Calculated properties

When YCoGe (#62) is calculated with r²SCAN, the hull distance is 26 meV/atom, the cohesive energy (E_coh) is 4.87 eV atom⁻¹, the electronic density of states at the Fermi level N(EF) is 0.46 per eV per atom, the Sommerfeld constant without mass enhancement is 3.27 mJ/(mol K²) and the ρ is 6.83 g/cc. As measured, it has a Sommerfeld coefficient of 6.6 mJ/(mol K²) (below 10 K, from the specific heat, on a single crystal). When RuRhGa2 (#225) is calculated with r²SCAN, the hull distance is 0.0 meV/atom, the cohesive energy (E_coh) is 4.93 eV atom⁻¹, the electronic density of states at the Fermi level N(EF) is 0.25 per eV per atom, the Sommerfeld constant without mass enhancement is 2.40 mJ/(mol K²) and the ρ is 10.61 g/cc. When Mn(CO3)2 (P21/c) is calculated with r2SCAN+U, the vibrational entropy S_vib at T = 50 K is 5.4 J/(mol K), the vibrational entropy S_vib at T = 100 K is 23.4 J/(mol K), the vibrational entropy S_vib at T = 200 K is 71.1 J/(mol K), the vibrational entropy S_vib at T = 298 K is 115.2 J/(mol K), the vibrational entropy S_vib at T = 600 K is 224.1 J/(mol K) and the vibrational entropy S_vib at T = 1000 K is 323.1 J/(mol K). We ran PBEsol+DMFT on Ta2MoN3 (#26) and found that its electronic specific heat coefficient Cel/T is 7.548 mJ/(mol K²). We ran r²SCAN on Ag6Te2Se (#12) and found that its hull distance is 32 meV/atom, its cohesive energy (E_coh) is 2.78 eV atom⁻¹, its electronic density of states at the Fermi level N(EF) is 0.008 per eV per atom, its Sommerfeld constant without mass enhancement is 0.171 mJ/(mol K²), its ρ is 7.68 g/cc and its formation enthalpy with spin-orbit coupling is -0.075 eV atom⁻¹. When SrScO(BO3) (#62) (element: Sr) is calculated with harmonic phonons in HSE06 (as a correction to r2SCAN's), the upper-to-lower edge frequency ratio of the lowest phonon band gap (HSE06, 1 if no gap) is 1.04, the ZPE (HSE06) is 84.3 meV/atom, the lattice vibrational entropy at 298 K from HSE06 harmonic phonons is 122.5 J/(mol K), the HSE06 harmonic constant-volume heat capacity CV at 298 K is 121.1 J/(mol K), the average vibrational frequency of Sr (HSE06) is 150 cm⁻¹ and the average force constant of strontium (HSE06) is 140 N/m. When Ni5AuSn6 (#148) (biaxial ε∥ = -0.75%, (0001) plane) is calculated with PBEsol+DMFT, the electronic specific heat coefficient Cel/T is 14.90 mJ/(mol K²). We ran r2SCAN, harmonic, at constant volume on Hf2MoSi2 (#127) and found that its CV(298 K) from r2SCAN harmonic phonons is 110.0 J/(mol K). We ran PET-OMAD-S (machine-learned potential) on Ga2B3P5 (Imm2) and found that its frequency of the lowest Γ-point optical mode (negative values denote imaginary frequencies) is 88.62 cm⁻¹, its average linear thermal expansion coefficient at 300 K is 3.450 ppm/°C, its Grüneisen parameter at 300 K is 0.596, its molar heat capacity at constant pressure and 300 K is 182.1 J/(mol K) and its entropy S at T = 298.15 K is 172.1 J/(mol K). We ran PBEsol+DMFT on ZrTiAs2O (C2/m) and found that its electronic specific heat coefficient Cel/T is 3.025 mJ/(mol K²). We ran r²SCAN on Fe3Pd5 (#65) and found that its constant-volume heat capacity (Cv, 50 K) is 59.2 J/(mol K), its constant-volume heat capacity (Cv, 100 K) is 134.4 J/(mol K), its constant-volume heat capacity (Cv, 200 K) is 179.2 J/(mol K), its constant-volume heat capacity (Cv, 298 K) is 189.6 J/(mol K), its constant-volume heat capacity (Cv, 600 K) is 196.8 J/(mol K) and its constant-volume heat capacity (Cv, 1000 K) is 198.4 J/(mol K). When Sr2CuTe2F2 (#115) is calculated with r²SCAN, the vibrational entropy S_vib at T = 50 K is 36.4 J/(mol K), the vibrational entropy S_vib at T = 100 K is 99.4 J/(mol K), the vibrational entropy S_vib at T = 200 K is 196.0 J/(mol K), the vibrational entropy S_vib at T = 298 K is 260.4 J/(mol K), the vibrational entropy S_vib at T = 600 K is 378.7 J/(mol K) and the vibrational entropy S_vib at T = 1000 K is 467.6 J/(mol K). We ran r²SCAN on La2RuRh4B4 (#69) and found that its hull distance is 0.0 meV/atom, its cohesive energy (E_coh) is 6.26 eV atom⁻¹, its electronic density of states at the Fermi level N(EF) is 0.15 per eV per atom, its Sommerfeld constant without mass enhancement is 3.7 mJ/(mol K²) and its ρ is 8.85 g/cc. We ran r²SCAN on Au2Pb in which zinc replaces 6 of 16 gold atoms (remark: it fails the test of stability) and found that its volume change vs. the unreacted elements is -2.80 %, its formation energy is -0.0885 eV/atom and its energy above the convex hull of competing phases is 0.062 eV/atom. We ran r²SCAN on Ca2Ag3 (#166) and found that its hull distance is 78 meV/atom, its cohesive energy (E_coh) is 2.77 eV atom⁻¹, its electronic density of states at the Fermi level N(EF) is 0.41 per eV per atom, its Sommerfeld constant without mass enhancement is 4.75 mJ/(mol K²) and its ρ is 5.27 g/cc. We ran PBEsol+DMFT on Ag4Ni4Bi (I4/mmm) and found that its electronic specific heat coefficient Cel/T is 57.204 mJ/(mol K²).